First-principles data

C40 titanium disilicide (P6_222, hexagonal), +0.5% uniaxial strain along [1-100] / HSEsol / calculated bandgap: 0.00 eV; vs experiment: unstrained TiSi2 (Fddd): band gap = 0 eV (a metal, no gap)
Ti2Fe3Sn (P63/mmc) / r2SCAN / occupation n_5p per Sn atom: 3.4 / DOS-weighted average of E − EF over occupied Sn 5p states: -3.78 eV
Al2GaMn (I4/mmm, tetragonal), (112) surface plane / r2SCAN / surface energy σ: 0.88 J/m^2
SrCuInTe3 (P21/m) / r2SCAN+rVV10 / energy above hull (E_hull): 84 meV per atom / E_coh: 3.52 eV/atom / mass density: 6.04 g/cm³ / heat of formation with spin-orbit effects included: -0.812 eV/atom
ordered PbS0.2Se0.6Te0.2 (I4mm, tetragonal), -2.25% uniaxial strain along [001] / PBEsol / lowest zone-centre optic mode frequency (negative when imaginary): -40.38 1/cm
V2Gd2O7 (C2, monoclinic) / r2SCAN+U / calculated logarithmic volume derivative of the minimum direct bandgap: -1.15 eV / logarithmic volume derivative of the magnetic moment: 0.06 / bulk modulus under hydrostatic loading: 118 GPa
La5Si3N (I4/mcm, tetragonal) / r2SCAN / bulk modulus K: 54 GPa
FrRhF6 (R-3) / r2SCAN / net magnetization: 0.00 μB per atom
HfRu2Si (Fm-3m, cubic), at 300 K / r2SCAN / median mean free path of heat-carrying phonons: 28 nm / median heat-carrier speed: 2.6 km/s / median relaxation time of heat-carrying phonons: 11 ps
AgBaS2 (P4/mmm, tetragonal) / r2SCAN+rVV10 / 400–700 nm absorption cross section per volume of a sphere in water in the small-particle limit: 25 μm²/μm³ / 700–1350 nm absorption cross section per volume of a sphere in water in the small-particle limit: 11 μm²/μm³
GeSc2Te4 (I-4m2, tetragonal), (100) surface plane, 5.9 Å film / HSE06 / surface EA: 3.84 eV
Fe16SiC4 (C2/m, monoclinic) / r2SCAN / magnetization: 2.13 T / spin polarization ratio at the Fermi level: -24 %
Tl3CO3F (P6_3/m, hexagonal) / HSE06 / calculated smallest direct gap: 3.90 eV
ZnY3Mg3Si2 (P-62m, hexagonal) / HSE06 (remark: doubtful: it includes the strain energy of another functional's geometry) / formation energy: -0.57 eV/atom
Co3Pt2 (Fdd2) / r2SCAN / magnetization: 1.24 T / spin polarization ratio at the Fermi level: -66 %
stannite ZnCu2SiTe4 (I-42m, tetragonal), at 300 K / r2SCAN+rVV10 / cubic-to-harmonic force ratio in percent at classical thermal displacements: 21 / percentage of the inverse lifetime of heat-carrying phonons due to four-phonon collisions: 16 / Wigner coherence term as a percentage of total κL: 1
CrScLa2S6 (P2_1/c, monoclinic) / r2SCAN / effective mass of holes along c*: 0.36 m_0 / hole effective mass along a: 1.5 m_0 / hole effective mass along b: 2.1 m_0
Mo16YO44 (P1, triclinic) / r2SCAN+U / c-axis hole mass mh,c: 3.4 m_0 / hole effective mass along b: 4.7 m_0
SrCa2Te3 (P-3m1) / PBEsol / static dielectric constant ε0: 12.2
NpNaRbCl5 (C2/c, monoclinic) / r2SCAN+rVV10 / calculated smallest direct gap: 1.80 eV / calculated band gap including spin-orbit coupling: 1.64 eV
molybdenum monocarbide (P6_3/mmc, hexagonal) / LDA / mean density of states in a window of roughly ±0.4 eV centred on EF: 0.360 states/eV per atom
barium oxychloride (P6_3mc, hexagonal) / r2SCAN + SOC / spin splitting ΔEVB: 0.00 meV / spin splitting ΔCB: 0.00 meV
olivine-type SnMg2S4, Cr_Sn center, in the growth that favours it most / r2SCAN with HSE06 band edges / E_form (EF at midgap): 1.28 eV
GaSnBi2 (P4/mmm) / r2SCAN+rVV10 / occupation n_4s per Ga atom: 1.7 / DOS-weighted average of E − EF over occupied Ga 4s states: -4.88 eV / occupation n_4p per Ga atom: 1.5 / occupation n_5s per Sn atom: 1.7 / DOS-weighted average of E − EF over occupied Sn 5s states: -6.52 eV / occupation n_5p per Sn atom: 2.2
NiTi2As (P2_1/m, monoclinic), (010) surface plane, 5.4 Å film / HSE06 / work function: 3.65 eV
iron carbonate (C2/c, monoclinic), at 600 K / r2SCAN+U / median mean free path of heat-carrying phonons: 5.2 nm / median heat-carrier speed: 3.1 km/s / median relaxation time of heat-carrying phonons: 1.5 ps
scandium tellurite (P6_3/m, hexagonal), at 300 K / r2SCAN / median speed of heat-carrying phonons along the highest-κ direction: 1.6 km/s / median τph (heat carriers, highest-κ direction): 6.9 ps
W3HfN4 (Pm-3m, cubic) / r2SCAN / formation energy: -0.27 eV/atom
AuMoTiHf (P4mm, tetragonal) / r2SCAN / occupation n_5d per Au atom: 9.5 / DOS-weighted average of E − EF over occupied Au 5d states: -5.48 eV
LaK3P2S8 (P2_1/c, monoclinic) / HSE06 / calculated bandgap: 3.46 eV
Ba2Ti3Se8 (C2/m) / r2SCAN+rVV10 / conduction-band effective mass: 1.40 m_0
InSbS (Cm, monoclinic) / r2SCAN and r2SCAN+rVV10 (remark: signs depend on the cell's orientation) / EO coefficient r33: -6.56 pm/V / EO coefficient r51: -5.60 pm/V / EO coefficient r42: -2.80 pm/V / EO coefficient r21: -2.59 pm/V / EO coefficient r13: -2.04 pm/V / EO coefficient r23: -1.79 pm/V